Crystal; Space group; expt.; Functional; Result
skutterudite IrAs3; -; -; DFT (LDA); "polycrystalline shear modulus G 93.4 GPa; aggregate Young's modulus 232 GPa; Poisson's ratio (polycrystalline average) 0.243; C11 288 GPa; C12 82.3 GPa; C13 82.3 GPa"
B1 LiCl; -; shear modulus 20.04 GPa (rock salt, 300 K, Hill average of measured single-crystal constants, ultrasonic pulse), Young's modulus 47.97 GPa (NaCl structure, polycrystal, 298 K, Voigt-Reuss-Hill average of single-crystal constants, from single-crystal elastic constants), Poisson's ratio 0.248 (NaCl structure, polycrystal, 298 K, Voigt-Reuss-Hill average of single-crystal constants, from single-crystal elastic constants), C11 49.27 GPa (single crystal, 295 K), C12 22.8 GPa (NaCl structure, single crystal, 298 K, adiabatic, ultrasonic); DFT-PBE; "polycrystalline shear modulus G 20.3 GPa; aggregate Young's modulus 50.2 GPa; Poisson's ratio (polycrystalline average) 0.237; C11 51.7 GPa; C12 21.9 GPa; C13 21.9 GPa"
scheelite-type ZrGeO4; -; -; PBE0; "polycrystalline shear modulus G 99.9 GPa; aggregate Young's modulus 262 GPa; Poisson's ratio (polycrystalline average) 0.312; C11 431 GPa; C12 183 GPa; C13 142 GPa"
cubic ZrW2O8; P213; C11 127.6 GPa (alpha, cubic, single crystal, 300 K, pulse-echo ultrasound), C12 75.5 GPa (0 K, resonant ultrasound); r2SCAN0; "polycrystalline shear modulus G 34.9 GPa; aggregate Young's modulus 94.4 GPa; Poisson's ratio (polycrystalline average) 0.352; C11 166 GPa; C12 76.6 GPa; C13 76.6 GPa"
BaV2O6·H2O; P212121; -; DFT (LDA); "polycrystalline shear modulus G 19.2 GPa; aggregate Young's modulus 49.5 GPa; Poisson's ratio (polycrystalline average) 0.291; C11 71.2 GPa; C12 36.1 GPa; C13 27.4 GPa"
cubic RbCaF3; -; shear modulus 27.28 GPa (cubic perovskite, 298 K, Hill average of measured single-crystal elastic constants, ultrasonic pulse), Poisson's ratio 0.27 (perovskite, 298 K, Hill average of measured single-crystal constants, ultrasonic pulse); r2SCANh; "polycrystalline shear modulus G 30.1 GPa; aggregate Young's modulus 76.4 GPa; Poisson's ratio (polycrystalline average) 0.271; C11 123 GPa; C12 22.2 GPa; C13 22.2 GPa"
NiSO4·H2O; C2/c; -; DFT (LDA); "polycrystalline shear modulus G 38.7 GPa; aggregate Young's modulus 100 GPa; Poisson's ratio (polycrystalline average) 0.298; C11 217 GPa; C12 85.0 GPa; C13 54.5 GPa"
PdCrO2; R-3m; -; SCAN; "polycrystalline shear modulus G 76.9 GPa; aggregate Young's modulus 204 GPa; Poisson's ratio (polycrystalline average) 0.326; C11 266 GPa; C12 108 GPa; C13 140 GPa"
D03 Fe3Si; -; shear modulus 88 GPa (experimental value quoted from Rausch and Kayser), C12 156 GPa (single crystal, 293 K, ultrasonic); DFT-r2SCAN; "polycrystalline shear modulus G 50.4 GPa; Poisson's ratio (polycrystalline average) 0.369; C12 170 GPa; C13 170 GPa"
perovskite NaOsO3; -; -; r2SCANh; "polycrystalline shear modulus G 104 GPa; aggregate Young's modulus 259 GPa; Poisson's ratio (polycrystalline average) 0.250; C11 310 GPa; C12 77.3 GPa; C13 153 GPa"
rock-salt EuTe; Fm-3m; C11 93.6 GPa (single crystal, 77.6 K, ultrasonic velocities), C12 6.7 GPa (77.6 K); BEEF-vdW; "polycrystalline shear modulus G 21.7 GPa; aggregate Young's modulus 52.0 GPa; Poisson's ratio (polycrystalline average) 0.199; C11 76.6 GPa; C12 4.9 GPa; C13 4.9 GPa"
monoclinic Cu6Sn5; -; shear modulus 32.68 GPa (293 K, from Young's modulus and Poisson's ratio measured in compression), Young's modulus 85.56 GPa (293 K, static compression test), Poisson's ratio 0.31 (ultrasonic pulse-echo); r2SCANh; "polycrystalline shear modulus G 48.8 GPa; aggregate Young's modulus 125 GPa; Poisson's ratio (polycrystalline average) 0.280; C11 166 GPa; C12 62.9 GPa; C13 56.4 GPa"